Computed values

r²SCAN+rVV10 run on CsAmI3 (space group Cmcm, #63) finished: absolute value of the spin moment μS at the Am site (SOC included) = 6.55 μB, total spin moment (SOC included) = 6.87 μB per formula unit
r²SCAN+U run on La2Co2O5 (space group Pnma, #62) finished: highest lattice vibrational frequency = 629 cm-1, arithmetic mean of the phonon frequencies = 274 cm-1, Debye temperature from the mean phonon frequency = 526 K, width of the widest forbidden frequency range between phonon bands = 31 cm-1, zero-point energy = 50.9 meV per atom, specific heat at constant volume at 298 K = 0.398 J/g·K
r²SCAN+rVV10 run on InN(10-10)/PdS2(001) junction, fit 2 finished: work of separation W_sep = 0.728 J m⁻², minimum interfacial distance = 1.68 Å, interfacial dipole = -0.499 eV
r²SCAN run on CaCu6Sn2 (space group P4/mmm) finished: product of resistivity and electron mean free path along the least favourable axis = 16.1 ×10⁻¹⁶ Ω m²
HISS+SOC run on RuSeTe (space group P2_1/c, #14), (0 0 1) surface, 12.3 Å film finished: computed Eg^dir = 1.874 eV
r²SCAN+rVV10 run on Cu(100)/MgO(100) junction, fit 2 (remark: this method failed a lab check: work of separation) finished: work of separation W_sep = 0.802 J m⁻²
r²SCAN run on Y3Mg3PtCuGa (space group P-6, #174) finished: main component Vzz of the EFG tensor at Cu = 1.70 ×10²¹ V/m², ηQ(Cu) = 0.00, Cu quadrupolar coupling constant CQ (absolute value) = 9.05 MHz, highest zero-field quadrupole resonance frequency of the Cu nuclei = 4.53 MHz, main component Vzz of the EFG tensor at Ga = 3.03 ×10²¹ V/m², ηQ(Ga) = 0.00
r²SCAN run on Sc11Cu4Al9 (space group Cmmm) finished: reflectivity for light of wavelength 450 nm = 55 %, reflectivity for light of wavelength 550 nm = 56 %, reflectivity for light of wavelength 633 nm = 56 %, reflectivity for light of wavelength 650 nm = 56 %
r²SCAN+rVV10 run on Tb7FeI12 (space group R-3) finished: enthalpy of formation = -1.38 eV/atom
r²SCAN+U run on BaCo2V2O8 (space group I4_1/acd, #142) finished: energy above the convex hull = 0.0 meV per atom, ρ_calc = 4.93 g/cc
PBE+D3 run on B1 KH finished: mean atomic volume = 21.8 Å^3/atom [lab value: volume = 23.15 Å³/atom (diffraction)]
HSE06 run on PtSiS (space group Pbca, #61) finished: mean atomic volume = 16.4 Å^3/atom
r²SCAN run on AgCNH2S2 (space group I-42d, #122) finished: maximum polar-mode LO frequency ωLO = 3457 cm-1
r²SCAN run on Ca5MgAu6 (space group Immm, #71) finished: shear modulus G = 17.6 GPa, tensile modulus = 48.0 GPa, Poisson coefficient = 0.36, ρ_calc = 8.65 g/cc, bulk modulus = 58.1 GPa, AU = 0.36
r²SCAN+rVV10 run on La6BiAs2Te3 (space group C2/m, #12) finished: ωp = 2.73 eV, rms Fermi velocity ⟨v_F²⟩^(1/2) = 4.69 ×10⁵ m/s, ρ0 × λ = 33.1 ×10⁻¹⁶ Ω m², ωp,min = 2.35 eV, maximum Drude plasma frequency = 2.94 eV, resistivity × MFP along the best axis = 29.0 ×10⁻¹⁶ Ω m²
r²SCAN run on LiPd6In8 (space group Pm-3m, #221), (2 2 1) surface finished: surface energy = 0.89 J m⁻²
r²SCAN+rVV10 run on P42/mcm AgTaF6(001) on P-1 HfZrO4(001) [baddeleyite (001)] finished: work of separation W_sep = 1.72 J m⁻², minimum interfacial distance = 1.89 Å, interfacial dipole = 0.18 eV
r²SCAN run on Tl3Al2(PO4)3 (space group Pnma) finished: main component Vzz of the EFG tensor at Al = -0.141 ×10²¹ V/m², ηQ(Al) = 0.45, Al quadrupolar coupling constant CQ (absolute value) = 0.502 MHz, highest zero-field quadrupole resonance frequency of the Al nuclei = 0.145 MHz
PBEsol run on rhombohedral GeTe, +1% uniaxial strain along [1-100] finished: computed VBM–CBM gap = 0.36 eV [lab value: unstrained GeTe (distorted rock salt, R3m): band gap = 0.6 eV]
r²SCAN+rVV10 run on RuO2(100)/PbS(100) junction (remark: this method failed a lab check: work of separation) finished: work of separation W_sep = 0.51 J m⁻²
HSE06+D3 run on AuTeI (space group P2_1/c, #14) finished: computed lowest direct bandgap = 1.40 eV [lab value: optical gap = 0.9 eV (approximate value, spectral reflectance)]
r²SCAN+rVV10 run on KCaScCl6 (space group P-31c) finished: bulk-to-shear modulus ratio = 2.43, longitudinal sound velocity = 3.71 km/s, transverse sound velocity = 1.91 km/s, average elastic wave velocity vm = 2.14 km/s, Debye temperature θD = 208 K, minimum lattice thermal conductivity = 0.45 W m-1 K-1
r²SCAN run on MnPdAs6 (space group C2/m) finished: main component Vzz of the EFG tensor at Mn = 1.18 ×10²¹ V/m², ηQ(Mn) = 0.40, Mn quadrupolar coupling constant CQ (absolute value) = 9.38 MHz, highest zero-field quadrupole resonance frequency of the Mn nuclei = 2.73 MHz
r²SCAN+rVV10 run on Ba2La2Se5 (space group Cmce) finished: shear modulus G = 25.5 GPa, tensile modulus = 65.7 GPa, Poisson coefficient = 0.29, ρ_calc = 5.79 g/cc, bulk modulus = 52.2 GPa, AU = 0.68
r²SCAN run on CoAgCu3 (space group R3m, #160), -1% biaxial strain in the (0001) plane finished: εzz (z normal to the (0001) plane) = 0.710 %
r²SCAN run on YCdIO6 (space group P-31c, #163) finished: energy above the convex hull = 55 meV per atom, E_coh = 4.15 eV/atom, ρ_calc = 5.81 g/cc, DFT+SOC formation energy = -1.524 eV/atom
r²SCAN run on ordered BaMg0.8Zn0.2 (space group P4/mmm, #123) finished: λ at the reflectance dip = 720 nm, reflectivity at the dip = 46 %
MS-B86bl run on Hf2In2N (space group R-3m, #166), at 12 GPa finished: electronic DOS in a window of about ±0.2 eV centered on the Fermi energy = 0.352 states/eV per atom
a switching path (energies and Berry phases in r²SCAN) run on Bi6Mo2TeO18 (space group P1, #1) finished: theoretical polarization switching field = 5.3 MV/cm
r²SCAN run on Ti3Cu4 (space group I4/mmm, #139), +2% biaxial strain in the (001) plane finished: electronic DOS in a window of about ±0.2 eV centered on the Fermi energy = 0.400 states/eV per atom, spin polarisation of the electronic states near the Fermi level = -7.14 %, maximum local spin moment = 0.367 μB, total energy per atom referenced to zero strain = 7.264 meV per atom, average in-plane stress (tensile positive) = 4.338 GPa [lab value: unstrained Ti3Cu4 (I4/mmm): ordered moment = 0.17 μB (single crystal, for Ti, 5 K, single-crystal neutron diffraction)]
r²SCAN run on Zr4AuZnC2 (space group P-6m2, #187) finished: first-neighbor distance r(Zr–C) = 2.30 Å, first-neighbor distance r(Zr–Au) = 2.95 Å, first-neighbor distance r(Zr–Zn) = 3.00 Å
r²SCAN run on CsGd(SO4)2 (space group P-3) finished: density of states effective mass for electrons = 31 m_0, Nc at 300 K = 4.2e+21 cm⁻³, ΔE to next CB (same spin) = 0.05 eV, energy offset to the CBM of the other spin channel = 1.43 eV, mh* = 12 m_0, valence band DOS mass = 21 m_0